## monoclinic BaMnB2O5 (No. 14)
r2SCAN+U results
Vzz at the Ba nucleus: 6.91 ×10²¹ V/m²
asymmetry parameter of the electric field gradient at Ba: 0.67
Ba quadrupolar coupling constant CQ (absolute value): 39.4 MHz
frequency of the uppermost Ba NQR line: 21.1 MHz
Vzz at the Mn nucleus: 4.89 ×10²¹ V/m²
asymmetry parameter of the electric field gradient at Mn: 0.26

## triclinic GaPSeS3 (No. 1), S_i defect, in the growth that favours it most
r2SCAN with HSE06 band edges results
remark: further charges may be stable
energy of formation for net charge 0 with the electron chemical potential at the VBM: 1.32 eV

## triclinic Y3Fe2Al4 (No. 2)
r2SCAN meta-GGA results
Fermi-level density of states: 0.63 per eV per atom

## Pd2HfGa (Fm-3m)
AM05 results
lattice parameter along the a axis: 6.331 Å

## trigonal HfTi2SiC4 (No. 156)
TM results
average volume per atom: 12.9 Å^3/atom

## cubic trimanganese silicide (Mn3Si) (No. 223), on the lattice of Mo3Si
WC results
magnetic moment per atom: 1.34 μ_B/atom

## hexagonal Hf6NiGa2 (No. 189)
r2SCAN meta-GGA results
Vzz at the Ni nucleus: 9.44 ×10²¹ V/m²
asymmetry parameter of the electric field gradient at Ni: 0.00
Ni quadrupolar coupling constant CQ (absolute value): 37.0 MHz
frequency of the uppermost Ni NQR line: 18.5 MHz
Vzz at the Ga nucleus: 9.48 ×10²¹ V/m²
asymmetry parameter of the electric field gradient at Ga: 0.00

## tetragonal molybdenum(IV) fluoride (MoF4) (No. 136)
r2SCAN+U+rVV10 results
formation energy from the elements: -2.65 eV per atom

## orthorhombic TiMo2Ga (No. 40)
r2SCAN meta-GGA results
L* (CIELAB colour): 80
CIE a*: 2
yellowness (b*): -1
chroma in the CIE L*a*b* colour space: 3

## tetragonal Co6GaGe (No. 123)
r2SCAN meta-GGA results
magnetic moment per atom: 1.16 μ_B/atom

## monoclinic Zn2Cd2SeTe3 (No. 5)
r2SCAN meta-GGA results
formation energy from the elements: -0.61 eV per atom

## monoclinic V2Ni5Pt5 (No. 12)
r2SCAN meta-GGA results
Vzz at the V nucleus: 1.52 ×10²¹ V/m²
asymmetry parameter of the electric field gradient at V: 0.82
V quadrupolar coupling constant CQ (absolute value): 1.91 MHz
frequency of the uppermost V NQR line: 0.379 MHz

## fluorite-type plumbous fluoride
GGA-PBEsol results
ω_max(Γ) of the simulation cell: 325.7 cm⁻¹

## orthorhombic dimagnesium silicate (Mg2SiO4) (No. 36), O_i defect
r2SCAN with HSE06 band edges results
ZPL for capture of a valence-band hole (initial charge state -2): 3.87 eV
ΔEb (classical, nonradiative hole capture, q = -2): 0.15 eV

## tetragonal Hf5VRh4 (No. 123)
r2SCAN meta-GGA results
theoretical Eg: 0.00 eV

## fcc Rh(110)/cubic ZnS(110) junction
r2SCAN+rVV10 results
remark: this method failed a lab check: work of separation
work of separation: 2.38 J m-2

## tetragonal AgCuZnSiTe4 (No. 82), Li_Zn defect, in the growth that favours it most
r2SCAN+rVV10 with HSE06 band edges results
energy of formation for net charge 0 with the electron chemical potential at the VBM: 0.28 eV
energy of formation for net charge -1 with the electron chemical potential at the VBM: 0.32 eV

## rhombohedral Ba2Zn3 (No. 166)
HSE06 hybrid DFT results
average volume per atom: 34.7 Å^3/atom

## cubic Hf6SnBi (No. 200)
r2SCAN meta-GGA results
unscreened Drude plasma frequency ħω_p: 4.05 eV
localised surface plasmon Q factor (−ε1/ε2) for 633 nm light: 0.03
solar absorptance of an opaque sample: 42 %
T_lum (film thickness 10 nm): 26 %
interband ε2 averaged over 800–2500 nm: 35

## LuTaO4 (Cmcm)
r2SCAN meta-GGA results
minimum optical phonon frequency ω_min at the Γ point (imaginary modes negative): 87.69 cm⁻¹
ε∞ (isotropic average): 3.413
n_avg (long-wavelength limit, mean over directions): 1.847
measured: LuTaO4 (M'-type fergusonite, P2/a, P2/c): electronic permittivity 4.18 (ceramic, 300 K, infrared reflectivity fit)

## orthorhombic RbPm2F7 (No. 65)
r2SCAN meta-GGA results
electron density-of-states effective mass: 0.60 m_e
Nc at room temperature: 1.2e+19 cm^-3
energy separation to the next conduction band: 1.15 eV
hole mass: 4.6 m_e
valence-band density-of-states effective mass: 14 m_e
effective valence band density of states (300 K): 1.4e+21 cm^-3

## orthorhombic Ba3Gd2P4S16 (No. 60)
GGA-PBE results
m_spin(Gd): 6.89 μB

## W2S3Te (P3m1), -2% uniaxial strain along [11-20]
rVV10 results
theoretical Eg: 0.53 eV

## amorphous In64Zn22Sn14 oxide
r2SCAN+rVV10 results
remark: a learned potential made the glass
harmonic specific heat at 500 K: 0.438 J/g·K
harmonic specific heat at 600 K: 0.450 J/g·K